Compound  Space group  Case  measured  Theory  Remark  Result
RbFe(S2O3)2  C2/m  -  -  r2SCAN+U  -  E_f -1.3 eV/atom
BaAg2Se2  Pnma  -  -  r2SCAN+rVV10, averaged at 300 K  -  average hole effective mass 0.57 m0
HfGeTe  P4/nmm  -  -  PBEsol  -  fully quasi-harmonic average linear thermal expansivity at 300 K using the PBEsol functional 10.8 ppm/°C; fraction of the positive expansion contribution compensated by NTE modes (mode Grüneisen parameter γi < 0) at 300 K, calculated with PBEsol 0.0 %
Mg5SiAs2  I-4m2  -  -  r2SCAN+rVV10  -  atomic volume 23 Å³/atom
CsFe2O4  P-1  -  -  HSE06  -  electronic band gap at the HSE06 level 1.97 eV
ZrTiSe4  P2/c  -  -  r2SCAN+rVV10  -  net magnetization 0.0 μ_B/atom
LiTl2YCl6  Fm-3m  -  LiTl2YCl6 (phase not stated): density 4.58 g/cm³ (single crystal, 1% Ce-doped)  r2SCAN  -  density 4.41 g/cm^3; E_compound − E_competing phases 21 meV atom⁻¹; E_coh 3.73 eV/atom
TbAuGe  P63mc  -  -  r2SCAN  -  atomic volume 21 Å³/atom
LaRu3SiB  P-6m2  -  -  r2SCAN  -  density 8.79 g/cm^3; E_compound − E_competing phases 99 meV atom⁻¹; E_coh 6.15 eV/atom; DOS at the Fermi level 0.61 per eV per atom
SO6I2  C2/c  two-dimensional crystal, 2-layer-thick film  -  LDA  -  energy of cleavage 0.3 J m⁻²
ScHf2Hg2  I4/mmm  -  -  r2SCAN  -  density 12.48 g/cm^3; E_compound − E_competing phases 3 meV atom⁻¹; E_coh 3.83 eV/atom; DOS at the Fermi level 0.57 per eV per atom
antifluorite magnesium stannide  -  biaxial ε∥ = -1.5%, (001) plane  -  PBEsol  -  lowest zone-center optical phonon frequency (negative if imaginary) 196.3 1/cm
RbSc(SO4)2  C2/m  -  RbSc(SO4)2 (phase not stated): refractive index 1.553 (single crystal, at 589 nm, greatest principal value)  r2SCAN, of the electrons alone, at long wavelengths  -  Δn 0.054; real part of the refractive index 1.588
HfZrC2  I41/amd  -  -  WC  -  density of states N(E) averaged over approximately EF ± 0.2 eV 0.143 states/eV per atom
thortveitite-type Mg2As2O7  C2/m  -  -  r2SCAN+U  -  net magnetization 0.0 μ_B/atom
Tl2Sn3Se4  Cm  -  -  r2SCAN  -  density 6.81 g/cm^3; E_compound − E_competing phases 32 meV atom⁻¹; E_coh 3.10 eV/atom; DOS at the Fermi level 0.00 per eV per atom
SrSn3F8  P4mm  -  -  r2SCAN+rVV10  -  net magnetization 0.0 μ_B/atom
GaAlO3  Cm  biaxial ε∥ = +2.25%, (001) plane  GaAlO3 (alloy, R-3c): band gap 6.45 eV (film, XPS energy-loss onset)  HSE06@PBE  -  theoretical lowest direct bandgap 4.794 eV
BiAlWO6  P312  -  -  HSE06  without LO-TO splitting  highest phonon wavenumber at q = 0 (without LO–TO splitting) 833 1/cm
RbPb2Nb3O10  Pc  -  -  r2SCAN  -  conduction-band density of states effective mass 1.41 m0; smallest principal value of the conduction-band effective mass tensor 0.42 m0; splitting between the lowest and next conduction bands at the conduction band minimum 0.02 eV; m*_DOS,h 2.00 m0; hole effective mass in the lightest direction 0.57 m0; splitting between the top two valence bands at the VBM 0.00 eV
Cs2TlYBr6  Fm-3m  -  -  r2SCAN+rVV10  -  density 4.24 g/cm^3; E_compound − E_competing phases 41 meV atom⁻¹; E_coh 3.60 eV/atom
Be9N  R-3m  -  -  r2SCAN  -  density 1.86 g/cm^3; E_compound − E_competing phases 281 meV atom⁻¹; E_coh 3.92 eV/atom; DOS at the Fermi level 0.05 per eV per atom
BaAl2O(BO3)2  R32  -  -  r2SCAN  -  G 29 GPa; Young's modulus (Y) 80 GPa
IrCoAl2  P4/mmm  -  -  MACE-MPA-0 (machine-learned potential)  -  atomic volume 13 Å³/atom
Ta2Te  P4/nmm  -  -  r2SCAN+rVV10, from the Fermi surface  -  average plasma frequency ωp 2.34 eV
3R-gallium selenide  -  two-dimensional crystal, 2-layer-thick film  -  PBE+D3(BJ)  -  energy of cleavage 0.3 J m⁻²
Al2GaP2As  I-4m2  -  -  GFN1-xTB (tight binding)  -  G_VRH 35.14 GPa; Hill-averaged Young's modulus 90.00 GPa; elastic stiffness c11 123.1 GPa; elastic stiffness c12 29.51 GPa; elastic stiffness c13 52.86 GPa; elastic stiffness c33 98.37 GPa
InCr2VS6  R-3  -  -  r2SCAN+rVV10  -  density 4.08 g/cm^3; E_coh 4.37 eV/atom
RuPo2  C2/m  -  -  r2SCAN+rVV10  -  atomic volume 26 Å³/atom
pyrite-type SiN2  -  -  -  PBE  -  theoretical smallest direct gap 5.70 eV
delafossite CuRhO2  -  biaxial ε∥ = +0.8%, (0001) plane  unstrained CuRhO2 (3-layer polytype, R-3m): band gap 1.9 eV (powder, absorption edge in diffuse reflectance)  r2SCAN  -  theoretical band-gap energy 1.0 eV
LaYO2Te  P4/nmm  temperature: 300  -  Boltzmann equation in PET-MAD, on a structure that the potential relaxed and DFT didn't  -  average lattice thermal conductivity at 300 K from the Boltzmann transport equation with a machine-learned potential 9.34 W/mK; lattice contribution to the thermal conductivity at 300 K, maximum over all directions (Boltzmann transport, machine-learnt potential) 12.35 W/mK; min. principal κL (300 K, BTE, MLIP) 3.32 W/mK; κL,max/κL,min at 300 K (MLIP, BTE) 3.72; Tr(κL)/3 of the isotope-pure crystal at 300 K from the phonon Boltzmann equation with an ML interatomic potential 9.56 W/mK; mean relative phonon linewidth at 300 K (BTE, machine-learning potential) 1.3 %